Q: What does r2SCAN give for orthorhombic CdAl2O4 (#62) (remark: without LO-TO splitting)?
A: The highest-frequency Γ mode without LO–TO splitting is 770 cm^-1.

Task: estimate the HSE06 result for K2CdSnS3Se (Cm) (remark: without LO-TO splitting).
Answer: highest-frequency Γ mode without LO–TO splitting 349 cm^-1

Q: What does HISS give for orthorhombic Sr2FeO3 (#71) (remark: doubtful; without LO-TO splitting)?
A: The highest-frequency Γ mode without LO–TO splitting is 579 cm^-1.

Q: What does PBEsol+D4 give for CsNaPH (P3m1) (at 2 GPa) (remark: without LO-TO splitting)?
A: The highest-frequency Γ mode without LO–TO splitting is 2148 cm^-1.

Task: estimate the r2SCAN result for triclinic AlAsS3Se (#1) (remark: without LO-TO splitting).
Answer: highest-frequency Γ mode without LO–TO splitting 448 cm^-1

Q: What does r2SCAN give for AlZr3N2 (P63/mmc) (remark: without LO-TO splitting)?
A: The highest-frequency Γ mode without LO–TO splitting is 500 cm^-1.

Q: What does r2SCAN give for Ag6ZnF12 (R-3) (remark: without LO-TO splitting)?
A: The highest-frequency Γ mode without LO–TO splitting is 458 cm^-1.

Task: estimate the r2SCAN result for monoclinic SrMg3SnN4 (#8) (remark: without LO-TO splitting).
Answer: highest-frequency Γ mode without LO–TO splitting 714 cm^-1

Q: What does SevenNet-l3i5 (machine-learned potential) give for tetragonal MoInOF2 (#123) (remark: without LO-TO splitting)?
A: The highest-frequency Γ mode without LO–TO splitting is 435 cm^-1.

Task: estimate the PBEsol result for tetragonal BaY2O2 (#139) (remark: without LO-TO splitting).
Answer: highest-frequency Γ mode without LO–TO splitting 491 cm^-1

Task: estimate the r2SCAN result for InB4O7 (Pmn21) (remark: without LO-TO splitting).
Answer: highest-frequency Γ mode without LO–TO splitting 1313 cm^-1

Q: What does r2SCAN give for CaIrSn (P4/nmm) (at 3 GPa) (remark: without LO-TO splitting)?
A: The highest-frequency Γ mode without LO–TO splitting is 223 cm^-1.

Task: estimate the PET-MAD-S 1.6 (machine-learned potential) result for Ta3NbW4 (Cmmm) (remark: without LO-TO splitting).
Answer: highest-frequency Γ mode without LO–TO splitting 198 cm^-1

Q: What does r2SCAN give for ZnPbP2 (I-42d) (remark: without LO-TO splitting)?
A: The highest-frequency Γ mode without LO–TO splitting is 333 cm^-1.

Task: estimate the r2SCAN result for triclinic AgZn3InS5 (#1) (remark: without LO-TO splitting).
Answer: highest-frequency Γ mode without LO–TO splitting 346 cm^-1

Q: What does SevenNet-l3i5 (machine-learned potential) give for hexagonal Ti3Ir2CoAl3 (#189) (remark: without LO-TO splitting)?
A: The highest-frequency Γ mode without LO–TO splitting is 362 cm^-1.

Q: What does r2SCAN give for hexagonal Ca2NCl (#194) (remark: without LO-TO splitting)?
A: The highest-frequency Γ mode without LO–TO splitting is 521 cm^-1.

Q: What does SevenNet-0 (machine-learned potential) give for orthorhombic Hf2NbTiN4 (#25) (remark: without LO-TO splitting)?
A: The highest-frequency Γ mode without LO–TO splitting is 516 cm^-1.

Q: What does HSE06 give for trigonal Ga3AlN2As2 (#156) (remark: without LO-TO splitting)?
A: The highest-frequency Γ mode without LO–TO splitting is 616 cm^-1.

Q: What does PBEsol give for tetragonal LiCu2BiS4 (#121) (-0.75% biaxial strain in the (001) plane) (remark: without LO-TO splitting)?
A: The highest-frequency Γ mode without LO–TO splitting is 429 cm^-1.

Task: estimate the r2SCAN result for orthorhombic BaSi2 (+0.8% biaxial strain in the (010) plane) (remark: without LO-TO splitting).
Answer: highest-frequency Γ mode without LO–TO splitting 504 cm^-1
Experiment gives BaSi2 (orthorhombic, Pnma) a highest zone-centre phonon of 486 cm⁻¹ (film, Raman microscopy).

Task: estimate the r2SCAN result for orthorhombic Mg2RuH4 (#63) (remark: without LO-TO splitting).
Answer: highest-frequency Γ mode without LO–TO splitting 1905 cm^-1

Task: estimate the LDA result for tetragonal GeSi3 (#122) (-1.5% uniaxial strain along [100]) (remark: without LO-TO splitting).
Answer: highest-frequency Γ mode without LO–TO splitting 507 cm^-1
In experiments on Si0.75Ge0.25 (diamond-type random alloy, Fd-3m), the highest zone-centre phonon is 502 cm⁻¹ (film, 300 K, Raman scattering).

Q: What does OFR2 give for wurtzite CdSe (P63mc) (remark: without LO-TO splitting)?
A: The highest-frequency Γ mode without LO–TO splitting is 186 cm^-1.